Computed values

According to HSE, AsP in P3m1 has a computed energy gap of 0.29 eV. In experiments on P0.5As0.5 (alloy, Cmce), the band gap is 0.26 eV (absorption edge from polarised infrared reflection).

According to HSE06 + spin-orbit coupling, the InAlAs (In fraction 0.4375)/GaAsSb (Sb fraction 0.625) interface grown on InP(001) has a conduction band offset ΔEc (positive if lower in In0.4375Al0.5625As) of -0.056 eV, a valence band offset ΔEv (positive if lower in GaAs0.375Sb0.625) of -0.824 eV, a computed Eg(In0.4375Al0.5625As) of 1.528 eV and a computed Eg(GaAs0.375Sb0.625) of 0.648 eV.